We ran r2SCAN+rVV10 on tetragonal ordered InSb₀.₅As₀.₅(112) [P-4m2] (In₂SbAs-terminated, with In₂SbAs beneath) and found that its outer atoms move out from slab middle (In) is -0.52 Å, its outer atoms move out from slab middle (Sb) is 0.39 Å and its outer atoms move out from slab middle (As) is 0.15 Å.
We ran r2SCAN+rVV10 on monoclinic Cu₂NaRb₂Cl₆ [C2/m] and found that its nearest neighbours (Cu–Cl) is 2.18 Å, its nearest neighbours (Na–Cl) is 2.73 Å and its nearest neighbours (Rb–Cl) is 3.27 Å.
We ran r2SCAN with HSE06 band edges on F on O's site in delafossite AgInO2 [R-3m] (in equilibrium with the phases into which the crystal would decompose) (remark: further charges may be stable) and found that its formation energy with Fermi level in mid gap is 0.62 eV.
When a missing selenium atom (VSe) in orthorhombic InAsSe₃ [Cmc2₁] (at (0, 0.08, 0.34) on Wyckoff site 4a, growth optimized to form this defect) is calculated with r2SCAN+rVV10 with HSE06 band edges (remark: further charges may be stable), the formation energy with Fermi level at valence band top (charge -4) is 6.25 eV.
When monoclinic LuBr₂Cl [C2] is calculated with r2SCAN+rVV10, the electron mass (along b) is 0.68 m_e, the electron mass (at 4° from [101]) is 0.84 m_e and the electron mass (at 6° from [10−1]) is 2.2 m_e.
When tetragonal Cu₂BiO₄ [I4₁/a] is calculated with HSE06 hybrid DFT, the calculated least direct gap is 1.43 eV.
When cubic MnTi₆As [Pm-3] is calculated with r2SCAN meta-GGA, the density is 5.40 g/cm³, the energy above competing phases is 89 meV/atom, the cohesive energy is 4.59 eV/atom and the states at Fermi level is 1.00 per eV per atom.
When half-Heusler lithium zinc nitride is calculated with HSE06 hybrid DFT, the net magnetic moment is 0.00 μB per atom.
When LaOF(001) contacted by MoP(10-11) is calculated with r2SCAN+rVV10 with HSE06 band edges (remark: this method failed a lab check: a barrier's change between two metals on one substrate), the electron barrier is 3.03 eV and the hole barrier is 3.37 eV.
When CoSi on a Ge(110) substrate is calculated with r2SCAN with HSE06 band edges, the electron barrier is 0.655 eV and the hole barrier is -0.00257 eV.
When rhombohedral CaSrNF [R3m] is calculated with r2SCAN meta-GGA, the electronic permittivity is 4.15, the ionic permittivity is 14.5, the refractive index is 2.04, the birefringence is 0.188, the reflectance below the gap is 0.117 and the electronic polarisability is 8.34 Å³ per formula unit.
We ran r2SCAN shifted to the HSE06 gap on tetragonal IrCuBa₂O₆ [I4/m] and found that its refractive index at long wavelengths is 2.76, its electronic permittivity is 7.64, its refractive index at 589 nm is 3.83, its birefringence at long wavelengths is 0.466, its birefringence at 589 nm is 1.473 and its onset of direct absorption at 1 per μm is 2.00 eV.
We ran r2SCAN+U on NiV3O8 [P1] and found that its effective density of valence states at 300 K is 2.3e+20 per cm³, its distance to the next valence band of its spin is 0.16 eV and its distance to the valence top of the other spin is 0.72 eV.
When triclinic AlInCu₂Se₃S [P1] is calculated with r2SCAN meta-GGA, the bulk over shear modulus is 2.48, the longitudinal sound speed is 4.60 km/s, the transverse sound speed is 2.36 km/s, the mean sound speed is 2.64 km/s, the Debye temperature is 280 K and the minimum lattice thermal conductivity is 0.66 W/(m K).
When a missing calcium atom (VCa) in triclinic SnTiCa₂Si₂O₁₀ [P-1] is calculated with r2SCAN with HSE06 band edges, the zero phonon line (electron capture at charge -1) is 3.21 eV, the relaxation energy (electron capture at charge -1) is 1.56 eV, the mean phonon energy (electron capture at charge -1) is 64 meV, the lower bound on the Huang Rhys factor (electron capture at charge -1) is 24.3, the classical barrier to nonradiative capture (electron capture at charge -1) is 0.44 eV and the emission peak if radiative (electron capture at charge -1) is 1.65 eV.
When rhombohedral SnCr₄Se₈ [R-3m] is calculated with r2SCAN meta-GGA, the rms displacement along one axis at 298 K (Cr) is 0.107 Å, the rms displacement along one axis at 298 K (Sn) is 0.119 Å and the rms displacement along one axis at 298 K (Se) is 0.107 Å.
We ran r2SCAN+U on CaCu3Cr2Sb2O12 [Pn-3] and found that its field gradient's asymmetry (Cr) is 0.00, its quadrupole coupling size (Cr) is 2.88 MHz, its highest NQR line (Cr) is 1.44 MHz, its field gradient Vzz (Sb) is -1.57 ×10²¹ V/m², its field gradient's asymmetry (Sb) is 0.00 and its quadrupole coupling size (Sb) is 20.6 MHz.
We ran r2SCAN + spin-orbit coupling on α-NaNH2 [Fddd] and found that its valence spin splitting is 0.00 meV, its valence spin splitting coefficient α is 0.00 eV Å, its conduction spin splitting is 0.00 meV and its conduction spin splitting coefficient α is 0.00 eV Å.
We ran r2SCAN + spin-orbit coupling on n-type carriers in orthorhombic MoNa₅O₄N [Cmcm] and found that its Seebeck coefficient at 600 K (doping 1e+18 per cm³) is -737 μV/K, its Seebeck coefficient at 600 K (doping 1e+19 per cm³) is -538 μV/K, its Seebeck coefficient at 600 K (doping 1e+20 per cm³) is -340 μV/K and its Seebeck coefficient at 600 K (doping 1e+21 per cm³) is -146 μV/K.
We ran r2SCAN meta-GGA on tetragonal PtIrCaGe₂ [I-4m2] and found that its resistivity times mean free path along worst axis is 19.8 ×10⁻¹⁶ Ω m².
When triclinic SnUIn₂Br₈ [P-1] is calculated with r2SCAN+U, the effective density of valence states at 300 K is 1.3e+20 per cm³, the distance to the next valence band of its spin is 0.16 eV and the distance to the valence top of the other spin is 0.01 eV.
We ran r2SCAN meta-GGA on La6CoRh2Ir [R3] and found that its colour CIELAB (L*) is 76, its colour CIELAB (a*) is -1, its colour CIELAB (b*) is 1 and its colour CIELAB (C*) is 1.
When tetragonal SnGa₄Au₃La₂ [P-4m2] is calculated with r2SCAN meta-GGA, the absorption of a small sphere in water (400 to 700 nm) is 14 μm²/μm³ and the absorption of a small sphere in water (700 to 1350 nm) is 5.7 μm²/μm³.
We ran r2SCAN meta-GGA on Sr3Rh2Zn4 [C2/m] and found that its volume is 23.8 Å³ per atom.
When the Al 2p3/2 core level of Hf2Pd2AlSb [I-42d] is calculated with HSE06 hybrid DFT, the binding energy from the valence band top is 71.84 eV.
We ran r2SCAN + spin-orbit coupling on n-type carriers in monoclinic BiSbTe₃ [P2/m] (remark: The undoped crystal's own electrons and holes change the coefficient by 10 μV/K or more up to 10¹⁹ per cm³ at 300 K, up to 10¹⁹ at 600 K and up to 10²⁰ at 900 K, and the second set's often at heavier doping and lower temperature too. Those values, of which some even have their sign reversed, hang on the gap, and on giving electrons and holes the same relaxation time. r2SCAN usually makes a gap too narrow. HSE06 gives these bands a gap of 0.12 eV) and found that its Seebeck coefficient at 900 K (doping 1e+20 per cm³) is -95 μV/K and its Seebeck coefficient at 900 K (doping 1e+21 per cm³) is -83 μV/K.
When orthorhombic MoVB₂ [Pmc2₁] is calculated with r2SCAN meta-GGA, the quadrupole coupling size (Mo) is 1.21 MHz and the highest NQR line (Mo) is 0.351 MHz.
When YCu2In5 [Immm] is calculated with r2SCAN meta-GGA, the calculated band gap is 0.00 eV.
When trigonal PbSnHfBa₃O₉ [P3m1] is calculated with GGA-PBEsol, the volume is 14.6 Å³ per atom.
We ran HSE06 hybrid DFT on monoclinic FeZnBaF₇ [P2₁/c] and found that its electronic permittivity is 2.44, its refractive index is 1.56, its birefringence is 0.022, its reflectance below the gap is 0.048 and its electronic polarisability is 10.2 Å³ per formula unit.
We ran r2SCAN meta-GGA on a (10-10) thin film of Zn₂Cu₃Mg (~11 Å thick) and found that its work function is 4.28 eV.
We ran rev-vdW-DF2 on orthorhombic lead bromide and found that its volume is 30.6 Å³ per atom. As measured, PbBr2 (Pnma) has a volume of 30.34 Å³/atom (diffraction).